Nb2CuSi2 (#127) by r2SCAN+rVV10 -> mean atomic volume 14.6 Å^3/atom
SnGeSi4 (#8) by GGA-PBEsol -> mean atomic volume 22.6 Å^3/atom
WMo8 (#139), +3.6% biaxial strain parallel to (100) by r2SCAN meta-GGA -> mean atomic volume 16.5 Å^3/atom
VNi2Ru (#119) by r2SCAN meta-GGA -> mean atomic volume 11.9 Å^3/atom
Hf2ZrTiO8 (Pmm2) by MACE-MPA-0 (machine-learned potential) -> mean atomic volume 20.3 Å^3/atom
RbGeBi (#186) by GGA-PBEsol -> mean atomic volume 35.3 Å^3/atom
CdO (R3m) by r2SCAN meta-GGA -> mean atomic volume 16.5 Å^3/atom; vs expt.: CdO (Fm-3m): volume = 12.95 Å³/atom (diffraction)
MoSi2-type Au2Al, -1% biaxial strain parallel to (001) by MACE-MPA-0 (machine-learned potential) -> mean atomic volume 16.9 Å^3/atom
Ir4Al (#87) by r2SCAN meta-GGA -> mean atomic volume 14.1 Å^3/atom
cubic ReO3, +0.5% [111] uniaxial strain by r2SCAN+D3(BJ)-ATM -> mean atomic volume 13.1 Å^3/atom; vs expt.: unstrained ReO3 (Pm-3m): volume = 13.02 Å³/atom (diffraction)
NaAc2OsSe6 (#225) by DFT-LDA -> mean atomic volume 24.0 Å^3/atom
Ga2AlN3 (I-4m2) by WC -> mean atomic volume 11.2 Å^3/atom
Rb2Ca7 (#164) by r2SCAN+rVV10 -> mean atomic volume 48.9 Å^3/atom
Ga3AlBSb5 (#160) by N12 -> mean atomic volume 26.4 Å^3/atom
K3BrF2 (Immm) by r2SCAN+rVV10 -> mean atomic volume 24.6 Å^3/atom
La3Ni4In4 (#71) by r2SCAN meta-GGA -> mean atomic volume 21.3 Å^3/atom
B20 NiSi by AM05 -> mean atomic volume 11.1 Å^3/atom; vs expt.: NiSi (Pnma): volume = 12.09 Å³/atom (diffraction)
CsCd5Cl11 (#12) by r2SCAN+rVV10 -> mean atomic volume 27.4 Å^3/atom
N (C2/m) by r2SCAN+D3(BJ) (remark: doubtful: two programs disagree under rev-vdW-DF2) -> mean atomic volume 19.5 Å^3/atom
Tl3Sc2CrS6 (C2/m) by r2SCAN meta-GGA -> mean atomic volume 22.4 Å^3/atom
CdSbAs (#156) by r2SCAN+D4 -> mean atomic volume 24.5 Å^3/atom
Fe5Co6Rh (Cmmm) by r2SCAN meta-GGA -> mean atomic volume 11.7 Å^3/atom
AgCuGa2Te2S2 (#5) by r2SCAN meta-GGA -> mean atomic volume 24.0 Å^3/atom
RbNaMg2As2 (#99) by DFT-LDA -> mean atomic volume 25.1 Å^3/atom
SrYPd2P2 (#164) by r2SCAN meta-GGA -> mean atomic volume 20.4 Å^3/atom
MgIn (#123) by r2SCAN meta-GGA -> mean atomic volume 22.7 Å^3/atom; vs expt.: volume = 23.03 Å³/atom (diffraction)
Cs2MgI4 (I4/mmm) by PET-MAD-S 1.6 (machine-learned potential) -> mean atomic volume 46.7 Å^3/atom
Cs2TiTe3 (#63) by r2SCAN+rVV10 -> mean atomic volume 41.6 Å^3/atom
Ta4CuAgGa2 (#6) by PET-OMat-S (machine-learned potential) -> mean atomic volume 16.9 Å^3/atom
MnRh4In3 (#123) by r2SCAN meta-GGA -> mean atomic volume 15.9 Å^3/atom
Mn2PuO6 (#58) by r2SCAN+U -> mean atomic volume 12.3 Å^3/atom
Hg3STe2 (P1) by GGA-PBEsol -> mean atomic volume 28.0 Å^3/atom